formula  symmetry  case  method  remark  result  experimental value
PbHg$_{4}$Se$_{4}$Te  I-4m2  on the lattice of CdHg4Se4Te  HISS  -  computed band-gap energy 0.9 eV  -
Zn4Ga5Al2  Immm  -  r2SCAN  -  resistivity–mean free path product along the worst axis 15.3 ×10⁻¹⁶ Ω m²  -
Co$_{6}$OF$_{11}$  Cm  -  r2SCAN+U  -  electron mass parallel to the c-axis 12 m_e  -
GdThPd$_{2}$  Amm2  -  r2SCAN  -  bandwidth of hyperbolic dispersion 0.00 eV; mean interband ε″ (800–2500 nm) 33  -
Li$_{4}$Ba$_{2}$InBi$_{3}$  P-4m2  -  r2SCAN+rVV10  -  total spin moment (SOC included) 0.90 μB per formula unit  -
Cs-I  -  -  rev-vdW-DF2  -  average volume per atom 107 Å³ per atom  volume 111.66 Å³/atom (78 K, diffraction)
MgAgSb  F-43m  -  r2SCAN+rVV10  without LO-TO splitting  highest phonon wavenumber at q = 0 (without LO–TO splitting) 177 cm^-1  -
C$_{4}$H$_{2}$N$_{2}$NiO$_{5}$S  P2$_{1}$  -  r2SCAN+rVV10  -  distance to the convex hull 178 meV per atom; cohesive energy 5.19 eV per atom; theoretical density 2.58 g/cm³  -
C25H24AgN8O3P  P1  -  r2SCAN+rVV10  -  single-crystal elastic constant C11 13.6 GPa; single-crystal elastic constant C12 10.2 GPa; single-crystal elastic constant C13 7.9 GPa; single-crystal elastic constant C22 20.4 GPa; single-crystal elastic constant C23 12.8 GPa; single-crystal elastic constant C33 22.2 GPa  -
YMgGa4  P-6m2  -  r2SCAN  -  formation energy from the elements -0.4 eV per atom  -
MoS2  -  N migration by the interstitial mechanism, bulk 2H, charge 0, unpaired electrons: 1  CCSD(T) embedded in RPA+  The program warned of gap_may_close and lost_moment; The program warned of embedding_orbital_count_uncertain, gap_may_close and lost_moment; this method missed its lab check  ΔE$_{m}$ for migration in the (0 0 1) plane 2.47 eV  -
AgCr$_{2}$Se$_{4}$  Fd-3m  -  r2SCAN  -  shear modulus G 16 GPa; modulus of elasticity 45 GPa  -